When TiCr2 (space group Fd-3m) (uniaxial strain ∥ [111]: -2.4%) is calculated with PBEsol+DMFT, the electronic heat capacity coefficient γ is 4.407 mJ/(mol K²). We ran r2SCAN meta-GGA on CoNiRh2 (space group I-4m2) and found that its energy above hull is 39 meV/atom, its cohesive energy is 5.04 eV/atom, its states at Fermi level is 0.81 per eV per atom, its unenhanced Sommerfeld coefficient is 7.64 mJ/(mol K²) and its density is 10.64 g/cm³. When MgTiPdIn (space group F-43m) is calculated with PBEsol+DMFT, the electronic heat capacity coefficient γ is 6.736 mJ/(mol K²). We ran r2SCAN+rVV10 on MgZrSb2 (space group P-3m1) and found that its energy above hull is 12 meV/atom, its cohesive energy is 3.98 eV/atom, its states at Fermi level is 0.32 per eV per atom, its unenhanced Sommerfeld coefficient is 3.00 mJ/(mol K²), its density is 5.89 g/cm³ and its formation energy with spin-orbit coupling is -0.641 eV/atom. We ran r2SCAN meta-GGA on UPH (space group P-6m2) and found that its energy above hull is 63 meV/atom, its cohesive energy is 4.67 eV/atom, its states at Fermi level is 0.06 per eV per atom, its unenhanced Sommerfeld coefficient is 0.42 mJ/(mol K²), its density is 9.37 g/cm³ and its formation energy with spin-orbit coupling is -0.959 eV/atom. We ran r2SCAN meta-GGA on Rh2SnGe (space group P2_1/c) and found that its energy above hull is 0.0 meV/atom, its cohesive energy is 5.06 eV/atom, its states at Fermi level is 0.43 per eV per atom, its unenhanced Sommerfeld coefficient is 4.04 mJ/(mol K²), its density is 9.80 g/cm³ and its formation energy with spin-orbit coupling is -0.549 eV/atom. When ScSb3S6 (space group P2_1/m) is calculated with r2SCAN+rVV10, the vibrational entropy (50 K) is 45 J/(mol K), the vibrational entropy (100 K) is 118 J/(mol K), the vibrational entropy (200 K) is 243 J/(mol K), the vibrational entropy (298 K) is 332 J/(mol K), the vibrational entropy (600 K) is 499 J/(mol K) and the vibrational entropy (1000 K) is 625 J/(mol K). When Mg14MnSn (space group Amm2) is calculated with r2SCAN meta-GGA, the energy above hull is 48 meV/atom, the cohesive energy is 1.90 eV/atom, the states at Fermi level is 0.37 per eV per atom, the unenhanced Sommerfeld coefficient is 14.1 mJ/(mol K²), the density is 2.43 g/cm³ and the formation energy with spin-orbit coupling is -0.002 eV/atom. We ran r2SCAN, quasi-harmonic to first order, at constant pressure, with the electrons' part, if any on alpha-MoB and found that its heat capacity at constant pressure at 300 K by r2SCAN is 37.6 J/(mol K). In experiments on MoB (I41/amd), the heat capacity is 39.4 J/(mol K) (polycrystal, 298.16 K, drop calorimetry). When Ba2CaSe3 (space group P-3m1) is calculated with GGA-PBEsol, the heat capacity at constant pressure at 300 K is 148.56 J/(mol K), the entropy at 298.15 K is 254.76 J/(mol K), the long-wavelength refractive index (mean over directions) is 2.391 and the birefringence (extraordinary less ordinary index) is 0.018. We ran r2SCAN meta-GGA on Mg3V2Al18 (space group Fd-3m) and found that its energy above hull is 0.0 meV/atom, its cohesive energy is 3.60 eV/atom, its states at Fermi level is 0.40 per eV per atom, its unenhanced Sommerfeld coefficient is 21.6 mJ/(mol K²) and its density is 2.89 g/cm³. When Zr8Co2N (space group C2/m) is calculated with r2SCAN meta-GGA, the energy above hull is 30 meV/atom, the cohesive energy is 5.90 eV/atom, the states at Fermi level is 0.99 per eV per atom, the unenhanced Sommerfeld coefficient is 25.6 mJ/(mol K²) and the density is 6.89 g/cm³. We ran PBEsol+DMFT on Co2ZrGe2 (space group I4/mmm) and found that its electronic heat capacity coefficient γ is 10.095 mJ/(mol K²). We ran r2SCAN meta-GGA on EuCu2Sn2 (space group C2/m) and found that its energy above hull is 0.0 meV/atom, its cohesive energy is 3.70 eV/atom, its states at Fermi level is 0.60 per eV per atom, its unenhanced Sommerfeld coefficient is 7.00 mJ/(mol K²), its density is 7.97 g/cm³ and its formation energy with spin-orbit coupling is -0.400 eV/atom. We ran PBEsol+DMFT on Ag2Rh3Zn (space group P4/mmm) and found that its electronic heat capacity coefficient γ is 29.796 mJ/(mol K²). We ran PBEsol+DMFT on TaVN (11-20) (space group P3m1) (slab thickness = 4.5 Å) and found that its electronic heat capacity coefficient γ is 4.770 mJ/(mol K²). We ran r2SCAN meta-GGA on Sc4Ir3 (space group R-3m) and found that its energy above hull is 12 meV/atom, its cohesive energy is 6.35 eV/atom, its states at Fermi level is 0.61 per eV per atom, its unenhanced Sommerfeld coefficient is 10.01 mJ/(mol K²), its density is 9.65 g/cm³ and its formation energy with spin-orbit coupling is -0.978 eV/atom. We ran r2SCAN meta-GGA on Fe2RhPt2 (space group C2/m) and found that its energy above hull is 46 meV/atom, its cohesive energy is 5.47 eV/atom, its states at Fermi level is 0.58 per eV per atom, its unenhanced Sommerfeld coefficient is 6.90 mJ/(mol K²), its density is 14.31 g/cm³ and its formation energy with spin-orbit coupling is -0.237 eV/atom. When Ti2ZnAl3 (10-10) (space group P6_3/mmc) (slab thickness = 4.4 Å) is calculated with PBEsol+DMFT, the electronic heat capacity coefficient γ is 13.566 mJ/(mol K²). We ran GGA-PBEsol on AgInS2 (space group P3m1) and found that its lowest optical phonon at the zone centre (negative if imaginary) is 57.33 cm⁻¹, its mean linear thermal expansion coefficient at 300 K is 12.99 10⁻⁶/K, its thermal expansion coefficient across the c axis at 300 K is 11.67 10⁻⁶/K, its thermal expansion coefficient along the c axis at 300 K is 15.64 10⁻⁶/K, its mean Grüneisen parameter at 300 K is 1.548 and its heat capacity at constant pressure at 300 K is 95.40 J/(mol K). We ran r2SCAN meta-GGA on YPdCuGe2 (space group I-4m2) and found that its energy above hull is 0.0 meV/atom, its cohesive energy is 4.67 eV/atom, its states at Fermi level is 0.32 per eV per atom, its unenhanced Sommerfeld coefficient is 3.80 mJ/(mol K²) and its density is 7.69 g/cm³. When gallosilicate bromide sodalite (Na4Ga3Si3O12Br) is calculated with r2SCAN meta-GGA, the vibrational entropy (50 K) is 44 J/(mol K), the vibrational entropy (100 K) is 138 J/(mol K), the vibrational entropy (200 K) is 322 J/(mol K), the vibrational entropy (298 K) is 472 J/(mol K), the vibrational entropy (600 K) is 798 J/(mol K) and the vibrational entropy (1000 K) is 1072 J/(mol K). When Sc2Rh3Pd3 (space group Pmmm) is calculated with r2SCAN meta-GGA, the energy above hull is 66 meV/atom, the cohesive energy is 5.27 eV/atom, the states at Fermi level is 0.90 per eV per atom, the unenhanced Sommerfeld coefficient is 16.96 mJ/(mol K²) and the density is 9.78 g/cm³. When CaHfO3 (space group R-3) is calculated with GGA-PBEsol, the lowest optical phonon at the zone centre (negative if imaginary) is 123.7 cm⁻¹, the mean linear thermal expansion coefficient at 300 K is 6.937 10⁻⁶/K, the mean Grüneisen parameter at 300 K is 1.145, the heat capacity at constant pressure at 300 K is 99.30 J/(mol K) and the entropy at 298.15 K is 100.10 J/(mol K). Experimentally, CaHfO3 (Pnma) has a linear thermal expansion coefficient of 7.28 10⁻⁶/K (298 to 1273 K) and a standard entropy of 100.5 J/(mol K) (298 K). We ran r2SCAN meta-GGA on Pt5Cu4Ga (space group P4/mmm) and found that its energy above hull is 50 meV/atom, its cohesive energy is 4.96 eV/atom, its states at Fermi level is 0.47 per eV per atom, its unenhanced Sommerfeld coefficient is 11.1 mJ/(mol K²), its density is 15.79 g/cm³ and its formation energy with spin-orbit coupling is -0.255 eV/atom. When Mn6Ga2N (space group P4/mmm) is calculated with r2SCAN meta-GGA, the energy above hull is 17 meV/atom, the cohesive energy is 3.60 eV/atom, the states at Fermi level is 0.61 per eV per atom, the unenhanced Sommerfeld coefficient is 12.87 mJ/(mol K²) and the density is 6.54 g/cm³. We ran GGA-PBEsol on CuHf2Sb3 (space group P-4m2) and found that its lowest optical phonon at the zone centre (negative if imaginary) is 63.21 cm⁻¹, its mean linear thermal expansion coefficient at 300 K is 11.19 10⁻⁶/K, its mean Grüneisen parameter at 300 K is 1.858, its heat capacity at constant pressure at 300 K is 150.18 J/(mol K) and its entropy at 298.15 K is 243.90 J/(mol K). When MgCoNi2C (space group P4/mmm) is calculated with r2SCAN meta-GGA, the energy above hull is 39 meV/atom, the cohesive energy is 4.74 eV/atom, the states at Fermi level is 0.46 per eV per atom, the unenhanced Sommerfeld coefficient is 5.45 mJ/(mol K²) and the density is 6.49 g/cm³. When NiAs-type MnSe (space group P6_3/mmc) is calculated with r2SCAN meta-GGA, the isochoric heat capacity (50 K) is 18.4 J/(mol K), the isochoric heat capacity (100 K) is 36.6 J/(mol K), the isochoric heat capacity (200 K) is 46.0 J/(mol K), the isochoric heat capacity (298 K) is 48.0 J/(mol K), the isochoric heat capacity (600 K) is 49.4 J/(mol K) and the isochoric heat capacity (1000 K) is 49.8 J/(mol K). Measurements on MnSe (α, Fm-3m) find a heat capacity of 51.05 J/(mol K) (298.15 K). When Ba4NiO6 (space group R-3c) is calculated with r2SCAN+U, the isochoric heat capacity (50 K) is 60 J/(mol K), the isochoric heat capacity (100 K) is 124 J/(mol K), the isochoric heat capacity (200 K) is 205 J/(mol K), the isochoric heat capacity (298 K) is 238 J/(mol K), the isochoric heat capacity (600 K) is 264 J/(mol K) and the isochoric heat capacity (1000 K) is 271 J/(mol K). When ScHfPtPd (space group F-43m) is calculated with PBEsol+DMFT, the electronic heat capacity coefficient γ is 7.468 mJ/(mol K²). When RhPd2Zn3Ga3 (space group P-62m) is calculated with r2SCAN meta-GGA, the energy above hull is 88 meV/atom, the cohesive energy is 3.37 eV/atom, the states at Fermi level is 0.44 per eV per atom, the unenhanced Sommerfeld coefficient is 9.27 mJ/(mol K²) and the density is 9.07 g/cm³.